Calculated properties

We ran HSE06+D3 on PSI (No. 156) and found that its volume is 24.5 Å³ per atom.
When Na2CrMoO4 (P2/m) is calculated with r2SCAN+U, the volume is 11.0 Å³ per atom.
When Sr2Pt3Zn6 (No. 189) is calculated with r2SCAN, the enthalpy of formation is -0.55 eV/atom.
We ran r2SCAN+rVV10 with HSE06 band edges on orthorhombic antimony selenide (100)/kesterite Cu2ZnGeTe4(001) and found that its valence-band edge of Sb2Se3 above that of Cu2ZnGeTe4 is -1.04 eV and its conduction-band edge of Sb2Se3 above that of Cu2ZnGeTe4 is -0.09 eV.
We ran r2SCAN+U+rVV10 on Cs3KCr2Br9 (No. 164) and found that its average Bader volume of Cs is 39.0 Å³, its average Bader volume of K is 18.9 Å³, its average Bader volume of Cr is 11.3 Å³ and its average Bader volume of Br is 37.2 Å³.
We ran PET-OMat-S (machine-learned potential) on CrAg4 (No. 2) and found that its Debye temperature ΘD from the average sound velocity is 228.7 K.
We ran r2SCAN with spin–orbit coupling on holes in Pb2O3 (P21/c) (remark: The undoped crystal's own electrons and holes change the coefficient by 10 μV/K or more up to 10¹⁸ per cm³ at 900 K, and the second set's often at heavier doping and lower temperature too. Those values hang on the gap, and on giving electrons and holes the same relaxation time. r2SCAN usually makes a gap too narrow. HSE06 gives these bands a gap of 1.97 eV) and found that its S at carrier concentration 1e+18 cm⁻³ and T = 300 K is 662 μV K⁻¹, its S at carrier concentration 1e+19 cm⁻³ and T = 300 K is 464 μV K⁻¹, its S at carrier concentration 1e+20 cm⁻³ and T = 300 K is 268 μV K⁻¹ and its S at carrier concentration 1e+21 cm⁻³ and T = 300 K is 94 μV K⁻¹.
We ran r2SCAN on CsRb2Np3O12 (No. 166) and found that its volume is 19.0 Å³ per atom.
When YRuRhSn (No. 216) is calculated with HSE06, the theoretical band gap Eg is 0.00 eV.
We ran HSE06 with spin–orbit coupling on the Ga0.6875Al0.3125Sb–indium arsenide heterointerface, strained to InAs (001) and found that its conduction-band edge of InAs above that of Ga0.6875Al0.3125Sb is -1.204 eV, its valence-band edge of Ga0.6875Al0.3125Sb above that of InAs is 0.508 eV, its theoretical energy gap of Ga0.6875Al0.3125Sb is 0.996 eV and its theoretical energy gap of InAs is 0.300 eV.
When Al3P2Sb (No. 119) is calculated with PBEsol, the volume is 23.0 Å³ per atom.
When BaZn3 (Cmcm) is calculated with r2SCAN, the K0 is 43 GPa.
When LaFe2Ge2 (I4/mmm) (+1.6% uniaxial strain along [100]) is calculated with r2SCAN, the mean density of states in a window of roughly ±0.2 eV centred on EF is 0.658 states/eV per atom, the strain energy is 2.302 meV atom⁻¹ and the σ_uniaxial (tensile > 0) is 2.779 GPa.
We ran r2SCAN+rVV10 on C8H2O3Cl2 (No. 15) and found that its enthalpy of formation is -0.37 eV/atom.
We ran r2SCAN on SrIr2P2(0001) (No. 154) (terminated by half a layer of Ir over P) and found that its outward relaxation of surface Ir atoms relative to the slab center is -0.47 Å.
When VOCl (No. 59) is calculated with r2SCAN, the cell length a is 3.304 Å, the unit-cell edge length b is 3.758 Å and the c-axis length is 8.189 Å. In the lab, VOCl (Pmmn) shows a = 3.3, b = 3.78, c = 7.91 Å (diffraction, on the paper's own axes).
When C22H30MgN4O12 (No. 2) is calculated with r2SCAN with spin–orbit coupling, the SOC-induced valence-band spin splitting is 0.00 meV, the valence-band spin-splitting strength αv is 0.00 eV Å, the energy separation of the spin-split conduction bands is 0.00 meV and the linear spin-splitting coefficient of the conduction band is 0.00 eV Å.
When WCr (Pm-3m) is calculated with r2SCAN, the magnetic moment on the tungsten atom is -0.07 μ_B and the magnetic moment on the chromium atom is 0.16 μ_B.
We ran r2SCAN on TiCo2Zn (No. 225) and found that its K0 is 147 GPa.
When BaMgTe2 (No. 123) is calculated with HSE06, the theoretical band gap Eg is 0.41 eV.
When ordered Cd0.6Zn0.4Te (No. 8) (+1.6% biaxial strain in the (100) plane, other dimensions held) is calculated with r2SCAN (remark: doubtful), the strain energy is 4.451 meV atom⁻¹.
We ran r2SCAN on Co4Ni15Ge (No. 123) and found that its electronic density of states at the Fermi level N(EF) is 0.99 per eV per atom.
We ran r2SCAN with HSE06 band edges on a La_Ca center in anhydrite (CaSO4) (No. 63) (in the growth that favours it most) and found that its formation energy (charge +1, Fermi level at VBM) is -3.25 eV, its formation energy (charge -1, Fermi level at VBM) is 7.18 eV and its formation energy (charge -3, Fermi level at VBM) is 19.19 eV.
We ran r2SCAN+U on FePdIrO6 (No. 163) (remark: metallic, and in good metals electrons carry most of the heat) and found that its B/G ratio is 2.11, its longitudinal wave speed cL is 6.23 km s⁻¹, its transverse sound velocity is 3.36 km s⁻¹, its average sound velocity is 3.75 km s⁻¹, its characteristic Debye temperature Θ is 511 K and its glass limit of κ_lat is 1.5 W/(m K).
When Sm(IO3)3·2H2O (No. 2) is calculated with r2SCAN+rVV10 shifted to the HSE06 gap, the refractive index at 589 nm for light polarized at 12° to b is 1.93, the index of refraction at 589 nm along a principal axis tilted 44° from a is 1.97 and the refractive index (589 nm, 15° from c) is 2.00.
When Bi2MoSbO8 (No. 65) is calculated with r2SCAN+U, the unsigned on-site spin magnetic moment (Mo, w/ SOC) is 0.50 μ_B.
We ran HSE06 on Fe2O3 (No. 33) and found that its maximum absolute local magnetic moment on Fe (atomic-sphere integration) is 3.95 μ_B and its maximum absolute local magnetic moment on O (atomic-sphere integration) is 0.19 μ_B. In the lab, Fe2O3 (Pna21) shows an ordered moment of 3.7 μB (nanostructure, for Fe, neutron powder diffraction at 200 K).
We ran r2SCAN on NaLi2Rh3S6 (No. 148) (+1.6% uniaxial strain along [0001], other dimensions held) and found that its hole conductivity effective mass (directional harmonic mean) is 1.360 m0, its strain energy is 1.231 meV atom⁻¹ and its σ_uniaxial (tensile > 0) is 1.464 GPa.
When a neutral Li_i center in Ba3InS4Cl (No. 140) (36-atom cell, from the pure elements) is calculated with LDA (remark: doubtful: it includes the strain energy of another functional's geometry), the ΔEf is 0.21 eV.
When the W_In-N_O associate in InGaZnO4 (No. 10) (an ordered alloy) is calculated with PBE0 (remark: N_O–W_In(+7) has rearranged away from the named sites; N_O–W_In(+7) may not be converged; N_O–W_In(+5) is lower with its parts further apart; the host may rearrange around N_O–W_In(+5); N_O–W_In(+5) may not be converged), the (5+/7+) thermodynamic transition level above the valence band edge is 0.75 eV.
We ran r2SCAN on KLuMnS3 (Cmcm) and found that its magnetization M is 0.00 μ_B/atom.
We ran r2SCAN on NaBiCr2O8 (I-4m2) and found that its electric field gradient (EFG) Vzz at sodium nuclei is 0.52 ×10²¹ V/m², its ηQ(Na) is 0.00, its Na quadrupolar coupling magnitude is 1.31 MHz, its highest zero-field quadrupole resonance frequency of the Na nuclei is 0.655 MHz, its electric field gradient (EFG) Vzz at bismuth nuclei is 4.83 ×10²¹ V/m² and its ηQ(Bi) is 0.00.